DFT results

[PBE+D3(BJ)] MoSTe (R3m, no. 160), 2D form, 4 monolayers: cleavage energy = 0.85 J m⁻²
[PBE] Ti₃InN (Pm3̄m, no. 221): ρ = 6.11 g/cm^3, signed distance to the hull of all other phases (positive above) = 9 meV atom⁻¹, atomisation energy per atom = 5.55 eV atom⁻¹, DOS at the Fermi level = 0.98 per eV per atom; vs lab value: density 6.15 g/cm³ (cubic, X-ray density)
[PET-MAD-S 1.6 (machine-learned potential)] cesium platinum iodide (Fm3̄m, no. 225): V/N = 42.4 Å^3/atom; vs lab value: volume 40.73 Å³/atom (diffraction)
[r2SCAN+U] NiTeO3·H2O (Cmc21): max. atomic moment = 1.71 μ_B, saturation magnetic polarisation Js = 0.00 T, energy of the lowest non-ferromagnetic order relative to the ferromagnetic state = -11 meV per magnetic atom
[PBEsol] Cu3Au-type AuAg₃: mean nearest-neighbour distance = 2.868 angstrom, lattice constant a = 4.056 angstrom, mean distance d_avg of the 12 nearest atoms from the Ag site = 2.868 angstrom
[r2SCAN+rVV10] RbLiMg₂Te₃ (P3m1, no. 156): ρ = 3.77 g/cm^3, signed distance to the hull of all other phases (positive above) = 56 meV atom⁻¹, atomisation energy per atom = 3.06 eV atom⁻¹
[PBE] cubic perovskite RbPbCl3 (Pm-3m): E_form = -1.51 eV atom⁻¹
[r2SCAN+U+rVV10] RbMnCl4 (P21/c): ρ = 2.84 g/cm^3, signed distance to the hull of all other phases (positive above) = 51 meV atom⁻¹